Calculated properties

CdCr2PaO8 [I-4m2, no. 119]; r²SCAN+U; computed energy band gap: 0.22 eV
Mg12RhZn6 [R-3]; DFT (r2SCAN); interband part of Im ε(ω) at a photon energy of 0.5 eV: 126; interband part of Im ε(ω) at a photon energy of 0.75 eV: 85; interband part of Im ε(ω) at a photon energy of 1 eV: 69; interband part of Im ε(ω) at a photon energy of 1.25 eV: 53; interband part of Im ε(ω) at a photon energy of 1.5 eV: 41; interband part of Im ε(ω) at a photon energy of 2 eV: 24
C18H20N4O6 [P-1, no. 2]; r²SCAN+rVV10; mean Bader basin volume V_Bader of C: 8.9 Å3; mean Bader basin volume V_Bader of H: 5.2 Å3; mean Bader basin volume V_Bader of O: 16.9 Å3; mean Bader basin volume V_Bader of N: 13.6 Å3
zinc-blende MgTe, +2% axial strain in the [001] direction; DFT (PBEsol); computed energy band gap: 2.30 eV [measured: unstrained MgTe (F-43m): band gap = 3.6 eV]
Ba4O3 [R-3m, no. 166], (01-15) slab, outermost layer Ba, subsurface O; r²SCAN+rVV10; mean in-plane tensile surface stress: 0.9 N/m
PaCu4Si3 [P4/mmm, no. 123]; DFT (r2SCAN); L*: 80; CIELAB red-green coordinate a*: -2; yellowness (b*): 8; C* value in CIELAB color space: 9
BaCa2Ag2 [Cmc21]; DFT (r2SCAN); elastic shear modulus: 8.8 GPa; tensile modulus: 23.7 GPa; Poisson's ratio: 0.35; crystallographic density Dx: 4.26 g cm⁻³; bulk modulus B: 26.1 GPa; AU: 1.1
Ge2SiS6 [Ibam, no. 72], electron carriers; HSE06 + spin-orbit coupling; (S²σ/τ)_max at T = 300 K: 12 ×10¹⁰ W/(m K² s); (S²σ/τ)_max at T = 600 K: 25 ×10¹⁰ W/(m K² s); (S²σ/τ)_max at T = 900 K: 38 ×10¹⁰ W/(m K² s)
CdClF [R-3m, no. 166]; r²SCAN+rVV10 shifted to the HSE06 gap; static refractive index n(0): 1.76; optical permittivity ε_opt: 3.10; refractive index at 589 nm: 1.79; long-wavelength birefringence: 0.035; Δn(589 nm): 0.037; νd: 40
In2Se [P-3m1]; SevenNet-0 (machine-learned potential); frequency of the lowest Γ-point optical mode (negative values denote imaginary frequencies): 35.79 cm^-1
Sr3MgZn [Cmcm, no. 63]; DFT (r2SCAN); reflectivity at 450 nm: 52 %; reflectivity at 550 nm: 53 %; reflectivity at 633 nm: 66 %; reflectivity at 650 nm: 69 %
KCdRuCl6 [P312, no. 149]; r²SCAN+rVV10; energy above hull (E_hull): 36 meV/atom; cohesive energy Ec: 3.21 eV atom⁻¹; crystallographic density Dx: 3.16 g cm⁻³